KLaO2 [R-3m] by PBEsol → entropy at 298.15 K 115.04 J/(mol K)
francium rubidium hafnium fluoride (FrRbHfF6) [#8], temperature: 300 by PET-MAD, anharmonic (SCPH), at 300 K, on a structure that the potential relaxed and DFT didn't → volume at 300 K from SCPH with a machine-learned potential 22.38 Å^3/atom, vibrational entropy at 300 K by SCPH in a learned potential 328.5 J/(mol K)
BaV3S6 [P-31m], double counting: fixed, kelvin: 600 by PBEsol+DMFT at 600 K with a fixed double counting → magnetic-ion contribution to the states at the poorer edge of the DMFT gap (0 if there is no gap or a wide band sets it) 0.0 %, electronic heat capacity coefficient by DMFT 44 mJ/(mol K²)
K2BaSnS4 [Cm] by a learned potential, harmonic, on a structure that the potential relaxed and DFT didn't → upper-to-lower edge frequency ratio of the lowest phonon band gap (machine-learning potential, 1 if no gap) 1.18, ZPE (MLIP) 31.1 meV atom⁻¹, S_vib (298 K, MLIP) 284.8 J/(mol K)
HoGa2 [Imma] by a learned potential, quasi-harmonic to first order, at constant pressure, on a structure that the potential relaxed and DFT didn't → C_p at 300 K (MLIP) 73.8 J/(mol K)
Hf-Ni-Ga compound HfNi2Ga [#225] by PET-OMAD-S (machine-learned potential) → lowest optical-branch frequency at the BZ center (negative for an imaginary mode) 118.5 cm-1, mean linear thermal expansivity at 300 K 14.09 10⁻⁶/K, Grüneisen coefficient at a temperature of 300 K 2.333, heat capacity C_p at 300 K 98.48 J/(mol K), entropy at 298.15 K 150.24 J/(mol K)
NaCl-type HfC, pressurized to 4 GPa by PBEsol → mean linear thermal expansivity at 300 K 4.847 10⁻⁶/K, Grüneisen coefficient at a temperature of 300 K 1.534, heat capacity C_p at 300 K 37.50 J/(mol K), entropy at 298.15 K 38.28 J/(mol K); vs measured: HfC (Fm-3m) at ambient pressure: linear thermal expansion coefficient 6.59 10⁻⁶/K (polycrystal, 298 to 885 K, interferometric dilatometry), heat capacity 34.43 J/(mol K) (298 K); HfC (cubic, Fm-3m) at ambient pressure: standard entropy 39.5 J/(mol K) (298 K)
CaYRu2O6 [Amm2], double counting: following, kelvin: 600 by PBEsol+DMFT at 600 K → magnetic-ion contribution to the states at the poorer edge of the DMFT gap (0 if there is no gap or a wide band sets it) 0.0 %, electronic heat capacity coefficient by DMFT 54 mJ/(mol K²)
Dy-Pt-Ga compound DyPtGa [#62] by r2SCAN, quasi-harmonic to first order, at constant pressure, with the electrons' part, if any → C_P (r²SCAN, T = 300 K) 75.3 J/(mol K)
Mg3BPb [Pm-3m] by PBEsol → lowest optical-branch frequency at the BZ center (negative for an imaginary mode) 91.66 cm-1, mean linear thermal expansivity at 300 K 16.42 10⁻⁶/K, Grüneisen coefficient at a temperature of 300 K 1.421, heat capacity C_p at 300 K 115.00 J/(mol K), entropy at 298.15 K 167.25 J/(mol K)
RbKCl2 [P4/mmm] by PBE → mean linear thermal expansivity at 300 K 41.88 10⁻⁶/K, Grüneisen coefficient at a temperature of 300 K 1.673, heat capacity C_p at 300 K 104.04 J/(mol K), entropy at 298.15 K 185.40 J/(mol K)
Al3PAs2 [#156] by PBEsol → lowest optical-branch frequency at the BZ center (negative for an imaginary mode) 65.32 cm-1, mean linear thermal expansivity at 300 K 3.367 10⁻⁶/K, basal-plane linear expansion coefficient α_⊥ at 300 K 3.296 10⁻⁶/K, CTE ∥ c at 300 K 3.509 10⁻⁶/K, Grüneisen coefficient at a temperature of 300 K 0.476, heat capacity C_p at 300 K 129.96 J/(mol K)